{"compound": "Mg6IrTl2", "space_group": "P-62m", "method": "r²SCAN", "V/N [Å3/atom]": 20.9}
{"compound": "orthorhombic perovskite OsNaO3", "method": "r²SCAN", "spin contribution to the Os magnetic moment [Bohr magnetons]": 1.06, "observed": "ordered moment 1 μB (perovskite, for Os)"}
{"compound": "hexagonal Hf3SrN4", "space_group": "P63/mmc", "method": "r²SCAN", "Hf 5d electron count per atom (filled states)": 2.3, "occupied Hf 5d band centre relative to EF [eV]": -4.72, "N 2p electron count per atom (filled states)": 4.3, "occupied N 2p band centre relative to EF [eV]": -4.90}
{"compound": "tetragonal CuIr4La2Si3", "space_group": "P-4m2", "method": "r²SCAN", "remark": "metallic, and in good metals electrons carry most of the heat", "Pugh's ratio B/G": 2.96, "P-wave velocity VP [km s⁻¹]": 4.72, "transverse wave speed cT [km s⁻¹]": 2.28, "average sound speed v_avg [km s⁻¹]": 2.56, "TD [K]": 293, "minimum lattice contribution to the thermal conductivity [W/mK]": 0.76}
{"compound": "tetragonal VMg6CaO8", "space_group": "P4/mmm", "system": "600 K", "method": "r2SCAN+U", "frequency below which phonons contribute 50% of κL [cm^-1]": 103, "frequency below which phonons contribute 90% of κL [cm^-1]": 277}
{"compound": "tetragonal AlAg2BTe4", "space_group": "I-4", "system": "temperature: 300", "method": "Boltzmann equation in PET-MAD, on a structure that the potential relaxed and DFT didn't", "average lattice thermal conductivity at 300 K from the Boltzmann transport equation with a machine-learned potential [W/mK]": 1.88, "lattice contribution to the thermal conductivity at 300 K, maximum over all directions (Boltzmann transport, machine-learnt potential) [W/mK]": 1.93, "MLIP-BTE phonon thermal conductivity at 300 K, minimised over all directions [W/mK]": 1.79, "max-to-min anisotropy ratio of the phonon thermal conductivity at 300 K from BTE calculations with a machine-learned force field": 1.07, "average isotopically pure lattice thermal conductivity at 300 K (BTE, machine-learning potential) [W/mK]": 1.90, "MLIP-predicted mean relative line width of the phonon modes at 300 K from the Peierls-Boltzmann equation [%]": 2.24}
{"compound": "Co2(SeO3)Cl2", "space_group": "P21/m", "method": "r2SCAN+U+rVV10", "hole mass along an axis tilted 22° from [101] [mₑ]": 9.1, "effective hole mass parallel to b [mₑ]": 13, "hole mass along an axis tilted 6° from [10−1] [mₑ]": 44}
{"compound": "monoclinic HfPu2Li3Se6", "space_group": "C2/m", "method": "r²SCAN", "net magnetic moment μ [μ_B/atom]": 0.92}
{"compound": "elpasolite GdLiCs2Br6", "method": "r2SCAN+rVV10", "calculated direct band gap [eV]": 3.45}
{"compound": "wurtzite BeSe", "space_group": "P63mc", "system": "electrons", "method": "r2SCAN+SOC", "maximum S²σ/τ at 300 K [×10¹⁰ W/(m K² s)]": 48, "maximum S²σ/τ at 600 K [×10¹⁰ W/(m K² s)]": 130, "maximum S²σ/τ at 900 K [×10¹⁰ W/(m K² s)]": 200}
{"compound": "orthorhombic Cu2Rb3Cl7", "space_group": "Ccce", "system": "(010) facet, Cl-terminated, with Rb beneath", "method": "r2SCAN+rVV10", "local moment on the copper atoms nearest the surface [Bohr magnetons]": 0.50}
{"compound": "monoclinic AlAuBe2Hg2Te6", "space_group": "C2", "method": "HSE06 with spin-orbit coupling", "calculated bandgap energy [eV]": 1.26}
{"compound": "C10H9BrO3", "space_group": "P21", "method": "r2SCAN+rVV10", "Br 4p electron count per atom (filled states)": 5.0, "DOS-weighted average of E − E_VBM over occupied Br 4p states [eV]": -2.40}
{"compound": "orthorhombic TcCl2F2", "space_group": "Immm", "method": "r2SCAN+rVV10", "net magnetic moment μ [μ_B/atom]": 0.00}
{"compound": "hexagonal GaAgSc", "space_group": "P-6m2", "system": "uniaxially strained by +1.5% along [1-100], zero transverse strain", "method": "PBEsol", "electronic DOS in a window of about ±0.2 eV centered on the Fermi energy [states/eV per atom]": 0.731, "average vF [10⁵ m/s]": 4.313, "strain energy per atom [meV per atom]": 2.548, "uniaxial stress σ (positive in tension) [GPa]": 2.839}
{"compound": "monoclinic CaSr3Br6Cl2", "space_group": "C2/m", "method": "r2SCAN+rVV10", "average atomic basin volume of strontium from Bader analysis [Å^3]": 19.5, "average atomic basin volume of calcium from Bader analysis [Å^3]": 13.7, "average atomic basin volume of bromine from Bader analysis [Å^3]": 43.2, "average atomic basin volume of chlorine from Bader analysis [Å^3]": 38.1}
{"compound": "tetragonal Au5AgPt2", "space_group": "I4/mmm", "system": "-3% axial strain in the [110] direction", "method": "r2SCAN+rVV10", "electronic DOS in a window of about ±0.2 eV centered on the Fermi energy [states/eV per atom]": 0.380}
{"compound": "orthorhombic SnHfO4", "space_group": "Cmmm", "system": "substitutional Al impurity at the Sn site", "method": "r2SCAN with HSE06 band edges", "no. of unpaired e⁻ (charge 0)": 1, "no. of unpaired e⁻ (charge -1)": 0.00}
{"compound": "Ho4IrIn", "space_group": "F-43m", "method": "r²SCAN", "electron population outside the atomic regions per formula unit": 0.02}
{"compound": "monoclinic CdMg2Te3", "space_group": "Cc", "system": "free carriers (electrons)", "method": "r2SCAN+SOC", "maximum S²σ/τ at 300 K [×10¹⁰ W/(m K² s)]": 1.7, "maximum S²σ/τ at 600 K [×10¹⁰ W/(m K² s)]": 4.9, "maximum S²σ/τ at 900 K [×10¹⁰ W/(m K² s)]": 17}
{"compound": "Hf2VRu3", "space_group": "P-3m1", "system": "(10-10) surface", "method": "r²SCAN", "vacuum work function [eV]": 3.42}
{"compound": "trigonal CoLaSeO6", "space_group": "P312", "method": "r2SCAN+U", "Co quadrupolar coupling constant CQ (absolute value) [MHz]": 7.17, "highest ν_NQR(Co) [MHz]": 1.54, "Se-site Vzz [×10²¹ V/m²]": 2.00, "asymmetry parameter of the electric field gradient at Se": 0.00, "O-site Vzz [×10²¹ V/m²]": 12.9, "asymmetry parameter of the electric field gradient at O": 0.78}
{"compound": "Ba2SrI6", "space_group": "P-62m", "method": "r2SCAN+rVV10", "average phonon frequency of the Ba atoms [cm^-1]": 71, "average phonon frequency of the Sr atoms [cm^-1]": 89, "average phonon frequency of the I atoms [cm^-1]": 71}
{"compound": "orthorhombic Ba2BN2F", "space_group": "Pnma", "system": "substitutional C impurity at the N site, Wyckoff position 4c at (0.31, 0.25, 0.74)", "method": "HSE06", "E(+/0) - E_VBM [eV]": 0.74, "E_CBM - E(+/0) [eV]": 2.95, "E(0/−) - E_VBM [eV]": 1.53, "E_CBM - E(0/−) [eV]": 2.16}